HSE06 gives Rb3YTa2O8 in P-3m1 a calculated Eg (direct) of 5.97 eV, a bandgap calculated with spin–orbit coupling (SOC) of 5.89 eV and a calculated smallest direct gap including spin–orbit coupling (SOC) of 5.94 eV.
HSE06 gives tin(IV) selenite in Pa-3 a calculated Eg (direct) of 4.79 eV, a bandgap calculated with spin–orbit coupling (SOC) of 4.69 eV and a calculated smallest direct gap including spin–orbit coupling (SOC) of 4.78 eV.
PBEsol predicts that SnGeS3 in P2_1/c has a calculated Eg (direct) of 1.42 eV. When SnGeS3 (P21/c) is measured, the band gap is 2.23 eV.
HSE06 predicts that Bi2S2BrCl in Pmm2 has a calculated Eg (direct) of 2.30 eV, a bandgap calculated with spin–orbit coupling (SOC) of 1.43 eV and a calculated smallest direct gap including spin–orbit coupling (SOC) of 1.72 eV.
HSE06 predicts that K3Cr2UTe6 in C2/m has a calculated Eg (direct) of 0.67 eV.
HSE06 predicts that BaMn2F6 in P-31m has a calculated Eg (direct) of 4.79 eV.
HSE06 predicts that K2OsO2Cl4 in I4/mmm has a calculated Eg (direct) of 3.34 eV, a bandgap calculated with spin–orbit coupling (SOC) of 3.24 eV and a calculated smallest direct gap including spin–orbit coupling (SOC) of 3.29 eV.
HSE06 gives ZrNb3S6 in P6_322 a calculated Eg (direct) of 0.55 eV.